Calculated properties

Within r2SCAN+rVV10, Tl8USe6 (R-3) is found to have a magnetic moment per atom of 0.00 μB per atom.
Within DFT (r2SCAN), Nb5IrPt4 (P4/mmm) is found to have a calculated bandgap of 0.00 eV.
Within DFT (r2SCAN), FeNi3Al2 (P-3m1) is found to have a magnetic moment per atom of 0.00 μB per atom.
BaSr2GaO4F (I4/mcm) was studied in a hybrid's calculation of manganese's light (HSE06 ΔSCF on r2SCAN+U's structure, scaled to measurement), where its Mn²⁺ emission energy equals 2.017 eV.